DFT results

Calculations on Be2Nd2SiO7 (P-421m, no. 113) with r2SCAN meta-GGA yield a DOS effective mass md* of the conduction band of 0.79 mₑ, a 300 K effective density of conduction-band states NC of 1.8e+19 cm^-3 and an energy of the next conduction band above the lowest one of 0.25 eV.

With HSE06 hybrid DFT, we obtain for CuMoTi (P4/nmm, no. 129) a DOS near EF (about ±0.2 eV) of 0.372 states/eV per atom, an arithmetic mean of the Voigt and Reuss shear moduli of 90.39 GPa, a modulus of elasticity (Hill average) of 232.4 GPa, a c11 of 319.2 GPa, a c12 of 130.2 GPa and a c13 of 107.6 GPa.

Calculations on NiRu5Al6 (Immm) with r2SCAN meta-GGA yield an electric field gradient Vzz at Ni of 1.98 ×10²¹ V/m², an EFG asymmetry (Ni) of 0.43, a Ni quadrupolar coupling constant CQ (absolute value) of 7.75 MHz and a highest-frequency Ni NQR line of 3.99 MHz.

With r2SCAN+rVV10, we obtain for C17H14O8 (P-1, no. 2) a number of 2p electrons per carbon atom in filled states of 2.5, a VBM-referenced center of mass of the occupied C 2p partial DOS of -5.55 eV, a number of 1s electrons per hydrogen atom in filled states of 0.7, a VBM-referenced center of mass of the occupied H 1s partial DOS of -5.68 eV, a number of 2p electrons per oxygen atom in filled states of 4.4 and a VBM-referenced center of mass of the occupied O 2p partial DOS of -4.60 eV.

Calculations on Ca2Ag3Ga4Al (P-4m2) with r2SCAN meta-GGA yield a CIE L* of 78, a CIELAB red-green coordinate a* of 5, a colour coordinate b* of 6 and a C* of 8.

With r2SCAN meta-GGA, we obtain for FePt (I41/amd) a DOS at the Fermi level of 0.74 per eV per atom.

Calculations on sudovikovite (platinum diselenide) with r2SCAN with spin–orbit coupling (remark: The undoped crystal's own electrons and holes change the coefficient by 10 μV/K or more up to 10²⁰ per cm³ at 300 K, up to 10²⁰ at 600 K and up to 10²¹ at 900 K, and the second set's often at heavier doping and lower temperature too. Those values, of which some even have their sign reversed, hang on the overlap, and on giving electrons and holes the same relaxation time. r2SCAN can close a real gap. HSE06 gives these bands no gap) yield an intrinsic electrical conductivity in the a direction divided by the relaxation time at 300 K of 12 ×10¹⁸ per Ω m s, an intrinsic electrical conductivity in the a direction divided by the relaxation time at 600 K of 19 ×10¹⁸ per Ω m s, an intrinsic electrical conductivity in the a direction divided by the relaxation time at 900 K of 30 ×10¹⁸ per Ω m s, an intrinsic electrical conductivity in the c direction divided by the relaxation time at 300 K of 18 ×10¹⁸ per Ω m s, an intrinsic electrical conductivity in the c direction divided by the relaxation time at 600 K of 25 ×10¹⁸ per Ω m s and an intrinsic electrical conductivity in the c direction divided by the relaxation time at 900 K of 36 ×10¹⁸ per Ω m s.

Calculations on In2NiIr2Nb3Mg (Amm2, no. 38) with rVV10 yield a DOS near EF (about ±0.2 eV) of 0.527 states/eV per atom.

With r2SCAN meta-GGA, we obtain for Ti2TaNb4 (R-3m) a D_calc of 8.63 g/cm3, an E_compound − E_competing phases of 28 meV/atom, an E_coh of 6.10 eV/atom and a density of states at the Fermi level of 1.34 per eV per atom.

Calculations on Sc6Ni2Ge (Immm) with r2SCAN meta-GGA yield an average imaginary part of the interband relative permittivity (800–2500 nm) of 38.

With r2SCAN meta-GGA, we obtain for SnMgLa (Pnma, no. 62) a μ0M of 0.10 T and a spin polarization at the Fermi level of -29 %.

With r2SCAN+rVV10, we obtain for OsLa6NaI12 (R-3, no. 148) a ΔHf of -1.55 eV/atom.

With HSE06 with spin–orbit coupling, we obtain for p-type carriers in ReSr2LiO6 (I4/m, no. 87) a thermoelectric power at 600 K and a carrier density of 1e+18 cm⁻³ of 834 uV/K, a thermoelectric power at 600 K and a carrier density of 1e+19 cm⁻³ of 636 uV/K, a thermoelectric power at 600 K and a carrier density of 1e+20 cm⁻³ of 438 uV/K and a thermoelectric power at 600 K and a carrier density of 1e+21 cm⁻³ of 240 uV/K.

Calculations on Ru2SrGe3 (Cmcm, no. 63) with r2SCAN meta-GGA yield a strontium 4d density of states at the Fermi energy per eV per strontium atom of 0.31, a ruthenium 4d density of states at the Fermi energy per eV per ruthenium atom of 0.66, a germanium 4s density of states at the Fermi energy per eV per germanium atom of 0.028 and a germanium 4p density of states at the Fermi energy per eV per germanium atom of 0.22.

With G0W0@r2SCAN (with r2SCAN's spin-orbit coupling added), we obtain for La2C3N6 (C2/m, no. 12) a computed minimum direct band gap (G0W0+SOC) of 4.62 eV and a computed Eg,dir − Eg (G0W0+SOC) of 0.05 eV.

With a calculation of Ce³⁺'s light (PBEsol ΔSCF and a learned potential's force constants), we obtain for Al4Gd2CaSiO12 (I41/acd, no. 142) (site: Ca) a width of each of the two Ce³⁺ emission bands at 300 K of 240 meV.

With r2SCAN with HSE06 band edges, we obtain for O vacancy in BaAl(BO3)F2 (P-62c) (in the growth that favours it most) (remark: further charges may be stable) a formation energy (charge +2, Fermi level at VBM) of -5.80 eV, a formation energy (charge +1, Fermi level at VBM) of -1.55 eV, a formation energy (charge 0, Fermi level at VBM) of 2.01 eV and a formation energy (charge -1, Fermi level at VBM) of 9.52 eV.

Calculations on C5H9N2O8Tm (C2221, no. 20) with r2SCAN+rVV10 yield a phonon free energy Fph(50 K) of 184 meV/atom, a phonon free energy Fph(100 K) of 183 meV/atom, a phonon free energy Fph(200 K) of 174 meV/atom, a phonon free energy Fph(298 K) of 161 meV/atom, a phonon free energy Fph(600 K) of 98 meV/atom and a phonon free energy Fph(1000 K) of -25 meV/atom.

With v2-sregTM, we obtain for Mn3Mg3Se4Te2 (P3m1, no. 156) (biaxially strained by +2% in the (0001) plane) (remark: not the ground state) a magnetic moment of 1.25 μ_B/atom.

Calculations on monoclinic silver carbonate with PBEsol, with HSE06's band energies (remark: not converged) yield a hole transport relaxation time τh of 5 fs and a p-type weighted mobility of 29 cm²/(V s).

With r2SCAN meta-GGA, we obtain for GaMn2Ti3 (P4/mmm, no. 123) a titanium 3d density of states at the Fermi energy per eV per titanium atom of 0.46, a manganese 3d density of states at the Fermi energy per eV per manganese atom of 0.41, a gallium 4s density of states at the Fermi energy per eV per gallium atom of 0.006 and a gallium 4p density of states at the Fermi energy per eV per gallium atom of 0.19.

Calculations on the 119Sn Mössbauer spectrum of SnNpHgBr6 (P312, no. 149) with r2SCAN+rVV10 yield a tin isomer shift referenced to SnO2 or CaSnO3 of 4.15 mm/s, a quadrupole splitting (QS) at the Sn site of -0.01 mm/s, an electric field gradient Vzz at Sn of 0.159 ×10²¹ V/m² and an EFG asymmetry (Sn) of 0.00.

Calculations on a Cl(O) center in WLu6O12 (R-3, no. 148) (18f site at (0.03, 0.18, 0.89), most favorable growth conditions for the defect) with r2SCAN with HSE06 band edges (remark: further charges may be stable) yield a formation energy (charge 0, Fermi level at VBM) of 2.43 eV.

With r2SCAN meta-GGA, we obtain for Pt4Ti3Sb4 (I-42m, no. 121) an E_above_hull of 0.0 meV/atom, an E_coh of 5.14 eV/atom, a D_calc of 9.98 g/cm3 and a ΔEf with SOC of -0.861 eV/atom.

With r2SCAN meta-GGA, we obtain for Zn2BaRb3F9 (P-3m1, no. 164) an average volume of rubidium atoms by Bader partitioning of 24.9 Å^3, an average volume of barium atoms by Bader partitioning of 24.8 Å^3, an average volume of zinc atoms by Bader partitioning of 8.7 Å^3 and an average volume of fluorine atoms by Bader partitioning of 15.3 Å^3.

With HSE06 with spin–orbit coupling, we obtain for p-type carriers in Ga4Sb3As (P-43m, no. 215) a peak thermoelectric power factor per relaxation time at 300 K of 4.3 ×10¹⁰ W/(m K² s), a peak thermoelectric power factor per relaxation time at 600 K of 14 ×10¹⁰ W/(m K² s) and a peak thermoelectric power factor per relaxation time at 900 K of 31 ×10¹⁰ W/(m K² s).

Calculations on Ba2AgIn (P4/mmm) with r2SCAN meta-GGA yield a 450 nm reflectance of 57 %, a 550 nm reflectance of 53 %, a 633 nm reflectance of 45 % and a 650 nm reflectance of 45 %.

Calculations on BaSrMgAsP (Cmc21) with r2SCAN+rVV10 yield a P a-axis RMS displacement at 298 K of 0.085 Å, a u_rms(P) along b at 298 K of 0.098 Å and a P c-axis RMS displacement at 298 K of 0.117 Å.

Calculations on CdRbAsCl6 (P312, no. 149) with r2SCAN+rVV10 yield a hole effective mass in the ab plane of 35 mₑ and a c-axis hole effective mass of 12 mₑ.

Calculations on the 119Sn Mössbauer spectrum of Sn2NiCa2 (C2/m, no. 12) with r2SCAN meta-GGA yield an average isomer shift relative to CaSnO3 or SnO2 of 1.92 mm/s.

With r2SCAN meta-GGA, we obtain for GaIn3Rh3 (R-3m, no. 166) a bulk modulus B of 147 GPa.

Calculations on Y2FeCo2 (Immm) with r2SCAN+DMFT at 600 K with a fixed double counting yield a magnetic-ion share of the DMFT DOS at the gap edge where that share is smaller (0 if gapless or if a wide band sets the gap) of 0.00 % and an average long-lived magnetic moment of the Fe atoms from DMFT of 1.85 Bohr magnetons.